{"compound": "trigonal Zn5CdSeTe5", "space_group": "P3m1", "system": "neutral point defect O_i, calculated in a cell of 48 atoms", "method": "DFT-r2SCAN", "calculated widest band gap in the vicinity of the Fermi level [eV]": 1.470, "calculated HOMO-LUMO energy gap ΔE_HL [eV]": 1.470}
{"compound": "monoclinic Bi2Ba2O2Se3", "space_group": "C2/m", "method": "DFT-PBEsol", "calculated widest band gap in the vicinity of the Fermi level [eV]": 1.266, "calculated HOMO-LUMO energy gap ΔE_HL [eV]": 1.266}
{"compound": "orthorhombic TiNaCsO3", "space_group": "Cmcm", "system": "point defect H_O (6-fold site), substitution level 1/18", "method": "RS-DDH", "remark": "doubtful", "calculated widest band gap in the vicinity of the Fermi level [eV]": 3.535}
{"compound": "KTe3O6F", "space_group": "R-3", "system": "Ba substituting for K, 1 in 4", "method": "DFT-HSE06", "calculated widest band gap in the vicinity of the Fermi level [eV]": 4.205, "calculated HOMO-LUMO energy gap ΔE_HL [eV]": 0.000}
{"compound": "monoclinic ordered Mg0.25Zn0.75O", "space_group": "Cc", "method": "DFT-HSE06", "calculated widest band gap in the vicinity of the Fermi level [eV]": 3.115, "calculated HOMO-LUMO energy gap ΔE_HL [eV]": 3.115, "measured": "Mg0.25Zn0.75O (alloy, wurtzite, P63mc): band gap 3.8 eV (film, 300 K, optical absorption)"}
{"compound": "cubic BN", "system": "point defect In_B, substitution level 1/27", "method": "GW (G0W0 from r2SCAN)", "calculated widest band gap in the vicinity of the Fermi level [eV]": 5.566, "calculated HOMO-LUMO energy gap ΔE_HL [eV]": 5.566, "measured": "undoped BN (zincblende, F-43m): band gap 6.4 eV (300 K)"}
{"compound": "monoclinic ZrSe3", "space_group": "P21/m", "method": "DFT-HSE06", "calculated widest band gap in the vicinity of the Fermi level [eV]": 1.084, "calculated HOMO-LUMO energy gap ΔE_HL [eV]": 1.084, "measured": "optical gap 1.25 eV (ZrSe3 type)"}
{"compound": "beta-TaLi3O4", "system": "point defect Pt_Li (site 3 of 3), substitution level 1/12", "method": "B1WC", "calculated widest band gap in the vicinity of the Fermi level [eV]": 1.880, "calculated HOMO-LUMO energy gap ΔE_HL [eV]": 1.880, "net spin magnetic moment per cell [Bohr magnetons]": 1, "largest local spin magnetic moment μ_spin [Bohr magnetons]": 0.687, "measured": "undoped TaLi3O4 (C2/c): smallest direct gap 4.85 eV (diffuse reflectance)"}
{"compound": "tetragonal CdPb2S2Se", "space_group": "I4/mmm", "system": "point defect P_S, x_P = 10%", "method": "DFT-HSE06", "calculated widest band gap in the vicinity of the Fermi level [eV]": 0.261, "calculated HOMO-LUMO energy gap ΔE_HL [eV]": 0.000}
{"compound": "Li2MnTeO6", "space_group": "R3", "method": "DFT-HSE06", "calculated widest band gap in the vicinity of the Fermi level [eV]": 2.947, "calculated HOMO-LUMO energy gap ΔE_HL [eV]": 2.947, "largest local spin magnetic moment μ_spin [Bohr magnetons]": 2.748}
{"compound": "monoclinic Co2P2O7", "space_group": "P21/c", "method": "DFT-HSE06", "remark": "not the ground state", "calculated widest band gap in the vicinity of the Fermi level [eV]": 4.790, "calculated HOMO-LUMO energy gap ΔE_HL [eV]": 4.790, "largest local spin magnetic moment μ_spin [Bohr magnetons]": 2.703}
{"compound": "orthorhombic LiBH4", "space_group": "Ama2", "system": "neutral point defect v_Li, calculated in a cell of 48 atoms", "method": "DD-PBE0", "remark": "doubtful: the run may have ended in a false, metastable or unconverged electronic or spin state", "calculated widest band gap in the vicinity of the Fermi level [eV]": 6.436, "calculated HOMO-LUMO energy gap ΔE_HL [eV]": 0.000}
{"compound": "monoclinic ordered Y3Sc0.5In0.5N4", "space_group": "P2/m", "system": "point defect La_Y (site 1 of 4), substitution level 1/12", "method": "DFT-HSE06", "calculated widest band gap in the vicinity of the Fermi level [eV]": 1.448, "calculated HOMO-LUMO energy gap ΔE_HL [eV]": 1.448}
{"compound": "YSc3Al2N6", "space_group": "P2/m", "method": "DFT-PBEsol", "calculated widest band gap in the vicinity of the Fermi level [eV]": 0.242, "calculated HOMO-LUMO energy gap ΔE_HL [eV]": 0.242}
{"compound": "YScO3", "space_group": "Imma", "method": "HSE12s", "calculated widest band gap in the vicinity of the Fermi level [eV]": 5.486, "calculated HOMO-LUMO energy gap ΔE_HL [eV]": 5.486, "measured": "YScO3 (amorphous): band gap 6.0 eV (film)"}
{"compound": "monoclinic ReBa2LiN4", "space_group": "P21/m", "system": "point defect W_Re, x_W = 25%", "method": "DFT-PBEsol", "calculated widest band gap in the vicinity of the Fermi level [eV]": 1.720, "calculated HOMO-LUMO energy gap ΔE_HL [eV]": 0.000}
{"compound": "Ga2AlSb3", "space_group": "P31m", "system": "Sn substituting for Al, 1 in 6", "method": "DFT-HSE06", "calculated widest band gap in the vicinity of the Fermi level [eV]": 0.657, "calculated HOMO-LUMO energy gap ΔE_HL [eV]": 0.000}